| formula | space group | case | theory | remark | result | expt. |
|---|---|---|---|---|---|---|
| C12H10Cl2HgN2O4 | P-1 | -4.5% biaxial strain in the (001) plane | r²SCAN+D3(BJ) | doubtful | hole mass (harmonic mean over directions) 1.839 m_e | - |
| Ca3Po4Sr | Pm-3m | - | TASK | - | hole mass (harmonic mean over directions) 0.335 m_e | - |
| nickel hexathiohypodiphosphate | C2/m | +1% uniaxial strain along [100] | r²SCAN+rVV10 | - | hole mass (harmonic mean over directions) 0.986 m_e; largest spin moment on one atom 1.361 μB; energy relative to the unstrained cell 0.755 meV/atom; uniaxial stress, positive in tension 1.415 GPa | unstrained NiPS3 (C2/m): ordered moment = 1.05 μB (for Ni, by neutron diffraction) |
| AgAlCa2Te4 | I-42m | - | r²SCAN+rVV10 | - | hole mass (harmonic mean over directions) 2.201 m_e | - |
| rhombohedral LaAlO3 | R-3c | +4.5% shear strain between [0001] and [11-20] | r²SCAN | - | hole mass (harmonic mean over directions) 1.438 m_e; median energy of the optical transitions 9.652 eV; energy relative to the unstrained cell 7.222 meV/atom; shear stress 5.056 GPa | - |
| BaCu2S3SeTi | P1 | - | AK13 | - | hole mass (harmonic mean over directions) 0.793 m_e | - |
| NaO4TaTl2 | Cm | - | r²SCAN | - | hole mass (harmonic mean over directions) 1.295 m_e | - |
| BaIO6Tl | P312 | - | HSE06 | doubtful | hole mass (harmonic mean over directions) 6.261 m_e | - |